| Crystal | Space group | System | Theory | Remark | Result | expt. |
|---|---|---|---|---|---|---|
| RbMgP | P6_3/mmc, No. 194 | - | PBE | - | density 2.55 g/cm³; atomization energy per atom 2.42 eV per atom | - |
| 3C-SiC | F-43m | +2% biaxial strain in the (110) plane | GFN1-xTB (tight binding) | - | cell volume per atom 12 Å³/atom | unstrained SiC (F-43m): volume 10.35 Å³/atom (diffraction) |
| BaTb2ZnO5 | Pnma, No. 62 | - | r2SCAN | - | density 7.94 g/cm³; formation energy with respect to competing phases -18 meV per atom | - |
| BaGdPt2 | Pmmn, No. 59 | - | r2SCAN | the magnetic order is undecided | magnetic polarization J 0.80 T; magnitude of the spin polarisation of the Fermi-level density of states 4 %; energy change from FM to the most stable non-FM ordering 1 meV per magnetic atom | - |